When ScZr2Ir [Immm] is calculated with r2SCAN, the imaginary part of the dielectric constant due to interband transitions at 0.5 eV is 51, the imaginary part of the dielectric constant due to interband transitions at 0.75 eV is 44, the imaginary part of the dielectric constant due to interband transitions at 1 eV is 29, the imaginary part of the dielectric constant due to interband transitions at 1.25 eV is 26, the imaginary part of the dielectric constant due to interband transitions at 1.5 eV is 25 and the imaginary part of the dielectric constant due to interband transitions at 2 eV is 24.

When TiMnN2 [#123] (partner: MgO(001)) is calculated with r2SCAN+rVV10, the adhesion energy per unit area on MgO(001) at the r²SCAN+rVV10 level is 2.06 J m⁻² and the ratio of work of adhesion to work of cohesion for the interface with MgO(001) (DFT, r2SCAN+rVV10) is 0.72.

When Ga3Sn5F19 [I4cm] is calculated with r2SCAN, the formation energy relative to the convex hull is 6 meV/atom, the cohesive energy per atom is 4.16 eV/atom, the calculated density is 4.80 g cm⁻³ and the formation energy with SOC is -2.614 eV/atom.

We ran r2SCAN on SnCdP2 chalcopyrite and found that its calculated density is 4.77 g cm⁻³, its decomposition energy (negative if stable) is -26 meV/atom and its cohesive energy per atom is 2.95 eV/atom. In experiments on it, the density is 4.86 g/cm³ (chalcopyrite, from lattice constants).

We ran r2SCAN on Sc2Se2S [#71] (calculated at 300 K) and found that its median phonon group velocity (heat-carrying modes, κ_max direction) is 2.2 km s⁻¹ and its median τ of heat-carrying phonons along the κ_max direction is 13 ps.

When AuMgRbSe2 [#13] is calculated with r2SCAN+D3(BJ)+SOC (remark: doubtful), the CBM effective mass is 0.37 m₀.

When Ca2N [#166] is calculated with vdW-DF-cx, the incompressibility is 36 GPa. In the lab, Ca2N (R-3m) shows a bulk modulus of 48.9 GPa (powder, synchrotron XRD in a diamond anvil cell without pressure medium).

We ran r2SCAN with HSE06 band edges on a substitutional Cu impurity at the Zr site (Cu_Zr) in t-ZrO2 (optimal growth conditions for forming the defect) and found that its formation energy in the +1 charge state with the Fermi level at the valence band maximum is 1.99 eV, its formation energy in the -1 charge state with the Fermi level at the valence band maximum is 4.93 eV, its formation energy in the -2 charge state with the Fermi level at the valence band maximum is 6.98 eV and its formation energy in the -3 charge state with the Fermi level at the valence band maximum is 10.73 eV.

When AgZrSc2 [#123] is calculated with r2SCAN, the n(Sc 3d) per atom summed over filled states is 1.8, the DOS-weighted average of E − E_F over occupied Sc 3d states is -1.12 eV, the n(Zr 4d) per atom summed over filled states is 3.3, the DOS-weighted average of E − E_F over occupied Zr 4d states is -1.02 eV, the n(Ag 4d) per atom summed over filled states is 9.8 and the DOS-weighted average of E − E_F over occupied Ag 4d states is -5.22 eV.

We ran HSE06 on MgSnP2 [I-42d] and found that its calculated min. direct gap is 2.15 eV and its calculated E_gap with SO coupling is 2.14 eV.

When SnRu3Ti2 [#164] is calculated with HISS+SOC, the calculated band gap is 1.50 eV.

We ran r2SCAN on the (01-12) surface plane of Mo3S3I [#148] (terminated by I (out of MoI) over S, Mo (out of MoI) and Mo) and found that its mean in-plane tensile surface stress is -0.1 N/m.

When InGa2Sb3 [Cc] is calculated with r2SCAN+rVV10 and r2SCAN (remark: signs depend on the cell's orientation), the piezoelectric constant d11 is -2.1 pC/N, the piezoelectric constant d12 is 2.1 pC/N, the piezoelectric constant d13 is -0.1 pC/N, the piezoelectric constant d15 is -3.3 pC/N, the piezoelectric constant d24 is -3.0 pC/N and the piezoelectric constant d26 is 4.1 pC/N.

When SnBr4·5H2O [C2/c] is calculated with r2SCAN+rVV10, the elastic constant C44 is 8.5 GPa, the elastic constant C55 is 8.6 GPa, the elastic constant C66 is 4.6 GPa, the elastic constant C15 is -1.7 GPa, the elastic constant C25 is 0.6 GPa and the elastic constant C35 is -5.2 GPa.

We ran r2SCAN on Y2Pt2O7 [Fd-3m] and found that its ∂E_g/∂p is 14.4 meV/GPa, its calculated band gap volume deformation potential is -3.06 eV, its calculated hydrostatic deformation potential of the lowest direct gap (dE/d ln V) is -3.83 eV and its bulk modulus is 212 GPa.

When the (001) surface plane of Sc2SiS [#63] (terminated by Sc2SiS over Sc2SiS) is calculated with r2SCAN, the shift of the outer Si atoms toward the vacuum, relative to the slab midplane is 0.11 Å and the shift of the outer S atoms toward the vacuum, relative to the slab midplane is 0.04 Å.

We ran r2SCAN on Ru4LaGe6 [#121] and found that its mean atoms-in-molecules (AIM) basin volume for La is 20.5 Å³, its mean atoms-in-molecules (AIM) basin volume for Ru is 17.5 Å³ and its mean atoms-in-molecules (AIM) basin volume for Ge is 17.5 Å³.

We ran r2SCAN on Cu5TiSc4 [#123] and found that its ρλ figure of merit along the worst transport axis is 21.3 ×10⁻¹⁶ Ω m² and its spin polarization of the current is -21 %.

When HfNbGaC [P-6m2] is calculated with PBEsol, the lowest optical-branch frequency at the BZ center (negative for an imaginary mode) is 65.34 cm-1.

When FeNi5 [Cmmm] is calculated with r2SCAN, the lightness in the CIE L*a*b* color space is 86, the a* (CIELAB colour) is 0.00, the colour coordinate b* is 0.00 and the chroma C* is 1.

We ran r2SCAN on Ti3NiRu2 [P4/mmm] and found that its imaginary part of the dielectric constant due to interband transitions at 3 eV is 31 and its imaginary part of the dielectric constant due to interband transitions at 5 eV is 13.

When HfZr2NbN4 [P2/m] is calculated with r2SCAN, the Hf 5d partial density of states at the Fermi level per eV per Hf atom is 0.33, the Zr 4d partial density of states at the Fermi level per eV per Zr atom is 0.45, the Nb 4d partial density of states at the Fermi level per eV per Nb atom is 1.10 and the N 2p partial density of states at the Fermi level per eV per N atom is 0.13.

When Na5B2P3O13 [P21] is calculated with HSE06, the calculated band gap is 7.14 eV.

When a neutral P vacancy (site 3 of 5) in TaNb3P4 [P1] (32-atom cell, from the pure elements) is calculated with PET-MAD-S 1.6 (machine-learned potential), the defect formation energy is 3.89 eV.